Simulation summary

Ca₂Zn₂In (space group Immm)
functional: HSEsol
calculated band gap E_g: 0.0 eV

LiCu₂ (space group Fd3̄m)
functional: r²SCAN
calculated band gap E_g: 0.0 eV

half-Heusler YNiBi (space group F-43m)
functional: HSE06
calculated band gap E_g: 0.3 eV

Pb₃In₂Br₈ (space group C2/m)
functional: r2SCAN+rVV10
calculated band gap E_g: 2.4 eV

monoclinic manganese thiogallate
functional: r²SCAN
calculated band gap E_g: 1.6 eV
lab value: MnGa2S4 (I-4): band gap 3.47 eV (single crystal, in the basal plane, spectroscopic ellipsometry)

C8H12N6O4 (space group P21/c)
functional: HSE06
calculated band gap E_g: 6.5 eV

Bi₅In₂O₁₂ (space group C2/m)
functional: r²SCAN
calculated band gap E_g: 0.0 eV

TaRu, (010) film, about 10 Å thick
functional: WC
calculated band gap E_g: 0.0 eV

Ga₆NP₄As (space group R3)
functional: PBEsol
calculated band gap E_g: 0.3 eV

ordered GaP₀.₄Sb₀.₆ (space group I4̄m2)
functional: LDA
remark: doubtful: the gap is so narrow that the bands may be crossed or inverted
calculated band gap E_g: 0.1 eV
lab value: GaP0.4Sb0.6 (alloy, zinc blende, F-43m): band gap 1.04 eV (film, 300 K, spectroscopic ellipsometry)

ScSiS₃ (space group P3̄1m)
functional: r²SCAN
calculated band gap E_g: 1.4 eV

CsRbLi4Sb2 (space group Pmm2)
functional: r2SCAN+rVV10
calculated band gap E_g: 1.2 eV

RuCo₄Ni (space group Amm2)
functional: HSE06
calculated band gap E_g: 0.0 eV

KAlTe₂ (space group C2/c)
functional: HSE06
calculated band gap E_g: 2.8 eV

V₂Bi₅O₁₂ (space group C2/m), nonmagnetic calculation
functional: WC
calculated band gap E_g: 0.0 eV

LaMgRh₄ (space group F4̄3m)
functional: r²SCAN
calculated band gap E_g: 0.0 eV

rutile-type osmium dioxide
functional: B3LYP
calculated band gap E_g: 0.6 eV

AgBiP₂S₆ (space group P1̄)
functional: GW (G₀W₀@r2SCAN)
calculated band gap E_g: 2.1 eV
lab value: band gap 1.7 eV (powder, 295 K, diffuse reflectance)

C16H15N3O (space group P-1)
functional: HSE06
calculated band gap E_g: 3.5 eV

WFeNiIr (space group I-4m2)
functional: r²SCAN
calculated band gap E_g: 0.0 eV

La₂CoSnO₆ (space group P2₁/c)
functional: HSE06
calculated band gap E_g: 4.3 eV

Li₃Tl₂Br₅ (space group C2/m)
functional: HSE06
calculated band gap E_g: 3.9 eV

La6Ge3TeSe2 (space group C2/m)
functional: HSE06
calculated band gap E_g: 0.0 eV

Sr₃Mn₂IrO₉ (space group P3̄m1)
functional: HSE06
calculated band gap E_g: 0.0 eV

Ba2MgSn (space group Fm-3m)
functional: HSE06
calculated band gap E_g: 0.0 eV

KPbP (space group P63mc), (11-20) surface, 8.3 Å film
functional: HSE06
calculated band gap E_g: 0.9 eV

BaSrMgAsP (space group Cmc2₁)
functional: r2SCAN+rVV10
calculated band gap E_g: 1.5 eV

PtV₂Te₆ (space group C2/m), isolated sheet, 1 ML
functional: HISS
calculated band gap E_g: 0.0 eV

CuPN₂ (space group I4̄2d)
functional: M06
calculated band gap E_g: 4.4 eV

C₆H₁₂Te₂ (space group P1̄)
functional: r2SCAN+D3(BJ)
calculated band gap E_g: 0.9 eV

Ra₂N₂I (space group C2/c)
functional: HSE06
calculated band gap E_g: 0.5 eV

CuGaAlF7 (space group P-1)
functional: HSE06
calculated band gap E_g: 3.6 eV